[r2SCAN shifted to the HSE06 gap] Dy2Hf2Mo7O28 (space group C2/c): refractive index at 589 nm at 13° to the c axis = 1.97, nb(589 nm) = 1.98, 589 nm refractive index along an indicatrix axis inclined at 10° to a = 1.99
[r2SCAN+rVV10] C22H34N2Ni2O20 (space group P-1, No. 2): hole mass mh at 11 degrees from [110] = 38 m₀
[r²SCAN] V2CoPt9 (space group P4/mmm, No. 123): d ln M/d ln V = 0.80, incompressibility K = 252 GPa
[optB88-vdW] villiaumite (sodium fluoride): P-wave velocity = 5.84 km/s, transverse speed of sound = 3.47 km/s, Debye characteristic temperature = 491 K [experimental value: longitudinal speed of sound = 5.663 km/s (NaCl structure, polycrystal, derived from elastic constants and density, VRH average), transverse speed of sound = 3.33 km/s (isotropic speed), Debye temperature = 492 K (NaCl structure, from elastic constants, near 0 K)]
[r2SCAN+rVV10] Ba3TlBr (space group P21/m, No. 11), at 300 K (remark: metallic, and in good metals electrons carry most of the heat; the lattice part leaves out scattering by electrons, so may be too high): lattice thermal conductivity along the a axis = 0.49 W/m·K, κph ∥ b = 0.60 W/m·K, LTC along the c-axis = 0.45 W/m·K
[r²SCAN] V3C2 (space group R-3c, No. 167): bulk modulus K = 274 GPa
[r2SCAN+rVV10] Ba2Ni2Zn (space group R-3m): energy of exfoliation = 36.9 meV/Å², exfoliation energy per atom = 114 meV atom⁻¹, exfoliation energy relative to a lower-energy bulk stacking = 38.0 meV/Å², monolayer WF = 2.51 eV, monolayer thickness between outermost atomic centers = 4.94 Å
[r2SCAN+U] BaCeI4 (space group C2/c): heat of formation = -1.9 eV/atom
[r2SCAN+U] CeCoPa2O8 (space group P2/m, No. 10): hull distance = 23 meV atom⁻¹, density = 8.61 g cm⁻³
[r2SCAN+rVV10] KB5O7(OH)2·H2O (space group P21/c, No. 14): monolayer thickness between outermost atomic centers = 9.80 Å, repeat distance per layer in the bulk = 9.33 Å, closest atomic contact between neighboring layers = 1.74 Å
[GGA-PBEsol] Ta4V2C3 (space group P3m1, No. 156): bulk modulus K = 255 GPa
[r2SCAN+rVV10 and r2SCAN] cesium enneachlorodithallate(III) (space group R-3c, No. 167): Raman shift of the strongest line = 274 cm^-1, percentage contribution of the strongest mode to the total integrated Raman intensity = 50, absolute Raman efficiency of the dominant peak = 990 ×10⁻⁹ per cm per sr, total Raman scattering efficiency S = 2000 ×10⁻⁹ per cm per sr, Tr(ε∞)/3 = 3.24
[r2SCAN+D3(BJ)] ordered CdS0.75Se0.25 (space group P-4m2, No. 115): lowest zone-center optical phonon frequency (negative if imaginary) = 38.96 cm^-1, average high-frequency dielectric constant = 5.738, n∞ (orientational average) = 2.396 [experimental value: CdS0.75Se0.25 (alloy, P63mc): refractive index = 2.32 (film, transmission)]
[r2SCAN+rVV10 with HSE06 band edges] P-3m1 La2O3(0001) on Pnma SrIn2O4(001): VBM of La2O3 relative to SrIn2O4 = 0.85 eV, CBM of La2O3 relative to SrIn2O4 = 2.64 eV
[HSE06] melt-quenched amorphous O66.67Zr33.33, Cu on the Zr site, mean over sites (remark: this method missed its lab check; a learned potential made the glass): vertical trap level above the valence band edge for q = -2 → -3 = 4.93 eV, EC − Et, vertical transition -2 → -3 = 0.28 eV, vertical trap level above the valence band edge for q = -3 → -2 = 2.13 eV, EC − Et, vertical transition -3 → -2 = 3.07 eV
[r²SCAN] Cs3KAu2O (space group Immm, No. 71): number of electrons in occupied 2p states per O atom = 5.4, normalized first moment of the occupied O 2p projected density of states about the VBM = -0.76 eV